DFT results

DFT-HSE06 run on MgHg4Zn2Te7 in Imm2 finished: computed lowest direct bandgap = 0.792 eV
PBEsol+U run on Zn2PBr in I-42d, -0.5% uniaxial strain along [001] finished: computed lowest direct bandgap = 1.876 eV
DFT-HSE06 run on ZrMnCoGe in F-43m, +3% biaxial strain in the (001) plane, other dimensions held finished: computed lowest direct bandgap = 1.429 eV, energy relative to the unstrained structure = 33.32 meV per atom, mean in-plane stress σ∥ (positive = tensile) = 12.35 GPa
sX-LDA run on ordered Ba0.8Ca0.2Te in No. 166, lattice fixed to that of Ba4SrTe5 finished: computed lowest direct bandgap = 2.437 eV
DD-r²SCANH run on Li2RaGeSe4 in No. 121, -2.4% uniaxial deformation along [100], cell otherwise fixed finished: computed lowest direct bandgap = 2.908 eV
HSE06+D3 run on gamma-GaSe in No. 160, uniaxial [1-100] strain of +2% finished: computed lowest direct bandgap = 1.679 eV, energy relative to the unstrained structure = 2.167 meV per atom, uniaxial stress (tension positive) = 1.776 GPa [experimental value: unstrained GaSe (R3m): band gap 2.0 eV]
GW (G0W0@r²SCAN) run on LaGeN2F in No. 63, uniaxial [100] strain of -1.6% finished: computed lowest direct bandgap = 2.870 eV
r²SCAN+rVV10 run on Cd2OTe in I-42d, +1.5% biaxial strain in the (001) plane (remark: doubtful: the gap is so narrow that the bands may be crossed or inverted) finished: computed lowest direct bandgap = 0.117 eV
evGW@r²SCAN run on Ga5N2P2As in No. 44, uniaxial [010] strain of +1% finished: computed lowest direct bandgap = 1.612 eV
SOGGA11-X run on LiInTe2 in No. 164, uniaxial [11-20] strain of +1.5% finished: computed lowest direct bandgap = 2.997 eV, energy relative to the unstrained structure = 0.684 meV per atom, uniaxial stress (tension positive) = 0.566 GPa [experimental value: unstrained LiInTe2 (chalcopyrite, I-42d): band gap 1.46 eV]
DFT-HSE06 run on Ba2BiTaO6 in No. 12, ε_biax = +3% in the (100) plane, all other strains zero finished: computed lowest direct bandgap = 3.584 eV [experimental value: Ba2BiTaO6 (R-3): band gap 3.2 eV (film, 40 nm, optical absorption)]
optB88-vdW run on ordered Ge0.25Si0.75 in No. 10, ε_biax = -1.5% in the (010) plane, all other strains zero finished: computed lowest direct bandgap = 0.459 eV